First-principles data

[DFT-r2SCAN] cubic Mn4Pt3CuSb4 (P-43m): formation energy from the elements = -0.49 eV atom⁻¹
[PW91] Ru3Pd (Pm-3m) (remark: doubtful: it includes the strain energy of another functional's geometry): formation energy from the elements = 0.26 eV atom⁻¹
[DFT-HSE06] huntite-type yttrium gallium borate: formation energy from the elements = -2.48 eV atom⁻¹
[DFT-r2SCAN] cubic Li15Cu8Si8 (F-43m): formation energy from the elements = -0.26 eV atom⁻¹
[DFT-r2SCAN] monoclinic LiZn4P3 (Cm): formation energy from the elements = -0.38 eV atom⁻¹
[DFT-r2SCAN] PrDyO2Te (P4/nmm): formation energy from the elements = -3.20 eV atom⁻¹
[DFT-r2SCAN] MgZn2-type CrBe2: formation energy from the elements = -0.27 eV atom⁻¹
[r2SCAN+rVV10] KIr2P2 (I4/mmm): formation energy from the elements = -0.71 eV atom⁻¹
[DFT-PBE] rhombohedral Hf2Ru3Sb2 (R3m): formation energy from the elements = -0.56 eV atom⁻¹
[DFT-r2SCAN] tetragonal BaRu2P2 (I4/mmm): formation energy from the elements = -1.08 eV atom⁻¹
[DFT-r2SCAN] Cu2Te (P-3m1): formation energy from the elements = -0.05 eV atom⁻¹; vs measured: Cu2Te (phase not stated): formation enthalpy -10 kcal/mol (298 K)
[DFT-r2SCAN] EuClF (Pnma): formation energy from the elements = -3.46 eV atom⁻¹
[PET-MAD-S 1.6 (machine-learned potential)] SbAl3As4 (P-43m): formation energy from the elements = -0.25 eV atom⁻¹
[DFT-r2SCAN] MnP-type RhSb, spin-restricted: formation energy from the elements = -0.52 eV atom⁻¹
[r2SCAN+D4] monoclinic TiSiAs4O14 (C2): formation energy from the elements = -1.82 eV atom⁻¹
[DFT-PBEsol] tetragonal potassium tetrafluoropalladate(II) (P4/mmm): formation energy from the elements = -2.17 eV atom⁻¹
[DFT-r2SCAN] orthorhombic NpOsB4 (Cmmm): formation energy from the elements = -0.55 eV atom⁻¹
[DFT-r2SCAN] AlB2-type titanium diboride (P6/mmm): formation energy from the elements = -1.11 eV atom⁻¹; vs measured: formation enthalpy -323.9 kJ/mol
[DFT-r2SCAN] rhombohedral Rb2DyCuSe3 (R-3m): formation energy from the elements = -1.50 eV atom⁻¹
[DFT-r2SCAN] SrNiO2 (Cmcm): formation energy from the elements = -2.04 eV atom⁻¹
[DFT-r2SCAN] TiNbH6 (Pm-3): formation energy from the elements = -0.12 eV atom⁻¹
[PBEsol+D3(BJ)] Cd3HgTe2S2 (Cm) (remark: doubtful: it includes the strain energy of another functional's geometry): formation energy from the elements = -0.34 eV atom⁻¹
[DFT-r2SCAN] CsCoO2 (Cmce): formation energy from the elements = -1.45 eV atom⁻¹
[DFT-r2SCAN] Mo3Pt (P21/m): formation energy from the elements = -0.10 eV atom⁻¹